Simulation summary

Compound & Symmetry & expt. & Theory & Result \\
\hline
BaPd2Sb2 & I4/mmm & - & PBEsol+DMFT & electronic heat capacity coefficient γ 4.710 mJ/(mol K²) \\
fcc Co & - & cohesive energy 440 kJ/mol (fcc, heat of atomization at 298 K), density 8.8 g/cm³ (fcc, 298 K); Co (P63/mmc): Sommerfeld coefficient 4.38 mJ/(mol K²) (from the low-temperature heat capacity) & r²SCAN & energy above hull 6 meV/atom; cohesive energy 4.73 eV/atom; states at Fermi level 0.62 per eV per atom; unenhanced Sommerfeld coefficient 1.46 mJ/(mol K²); density 9.03 g/cm³ \\